Computed values

r²SCAN run on Hg3Ba5 [P63/mcm] finished: E_form = -0.4 eV atom⁻¹
r²SCAN run on TiWSn2 [P-3m1] finished: E_form = -0.1 eV atom⁻¹
r2SCAN+rVV10 run on In4S5Te [C2/m] finished: E_form = -0.6 eV atom⁻¹
r2SCAN+rVV10 run on NpAgNaBr6 [P-31c] finished: E_form = -1.4 eV atom⁻¹
r²SCAN run on Mo2SnO6 [P21] finished: E_form = -2.0 eV atom⁻¹
r²SCAN run on Sn7Ni2Nd3 [Cmmm] finished: E_form = -0.6 eV atom⁻¹
HSE06 run on Al2In2PSbAs2 [Pm] finished: E_form = -0.4 eV atom⁻¹
r²SCAN run on L12 NbCo3 [Pm-3m] finished: E_form = 0.0 eV atom⁻¹ [experiment: NbCo3 (phase not stated): formation enthalpy = -14.1 kcal/mol (298 K)]
HSE06 run on InCuPtHf [F-43m] (remark: doubtful: it includes the strain energy of another functional's geometry) finished: E_form = -0.7 eV atom⁻¹
r²SCAN run on AlW2HfN4 [P3m1] finished: E_form = -0.7 eV atom⁻¹
r²SCAN run on 14H-silicon carbide finished: E_form = -0.3 eV atom⁻¹ [experiment: SiC (phase not stated): formation enthalpy = -15 kcal/mol (298 K)]
r²SCAN run on ZnSc2N [Cmcm] finished: E_form = -1.2 eV atom⁻¹
HSE06 run on Cr2MoV3W2 [I4mm] finished: E_form = 0.2 eV atom⁻¹
r²SCAN run on Nb3TiN4 [Pm-3m] finished: E_form = -1.3 eV atom⁻¹
HSE06 run on ScY2ZnC [P4/mmm] finished: E_form = -0.4 eV atom⁻¹
RPA@r2SCAN run on Ta3Ag [P4/mmm] finished: E_form = 0.2 eV atom⁻¹
PBEsol run on Fe7Nb2 [Fmmm] finished: E_form = -0.1 eV atom⁻¹
r2SCAN+rVV10 run on Ba6Pt2Au [P-31m] finished: E_form = -0.6 eV atom⁻¹
PET-OMat-S+D3(BJ) (machine-learned potential) run on CuAuCs2Se2 [C2/m] finished: E_form = -0.7 eV atom⁻¹
SevenNet-l3i5 (machine-learned potential) run on Mn2Al2SiGe [Imma] finished: E_form = -0.3 eV atom⁻¹
r2SCAN+rVV10 run on TaAgS3 [P21/m] finished: E_form = -0.8 eV atom⁻¹
HSE06+D3 run on SnGe4Te4Se [R3m] finished: E_form = -0.2 eV atom⁻¹
r2SCAN+rVV10 run on BiAsSe [Pnma] finished: E_form = -0.2 eV atom⁻¹
r2SCAN+rVV10 run on LaIrI [P-3m1] finished: E_form = -1.3 eV atom⁻¹
r2SCAN+U run on CeTlK2Cl6 [P21/c] finished: E_form = -2.2 eV atom⁻¹
r²SCAN run on rock-salt zirconium nitride [Fm-3m] finished: E_form = -1.9 eV atom⁻¹ [experiment: formation enthalpy = -87 kcal/mol (298 K)]
r²SCAN run on Bi2Ba3TeO9 [P-3c1] finished: E_form = -2.1 eV atom⁻¹
LDA+SOC run on WSn3Se8 [P-3m1] (remark: doubtful: it includes the strain energy of another functional's geometry) finished: E_form = -0.3 eV atom⁻¹
RPA@PBEsol run on TiNi2Sn [Fm-3m] (remark: doubtful: it includes the strain energy of another functional's geometry) finished: E_form = -0.5 eV atom⁻¹ [experiment: formation enthalpy = -187 kJ/mol, or -0.485 eV/atom (298 K, direct reaction calorimetry)]
MACE-MPA-0 (machine-learned potential) run on Ag4SrSb2 [R-3m] finished: E_form = -0.3 eV atom⁻¹
HSE06 run on MgBe2HgTe4 [P-42m] finished: E_form = -0.5 eV atom⁻¹
r²SCAN run on Ti2PtCuCo2Si6 [Pm] (remark: doubtful: the cell's symmetry or starting geometry may have kept it from a lower structure) finished: E_form = -0.3 eV atom⁻¹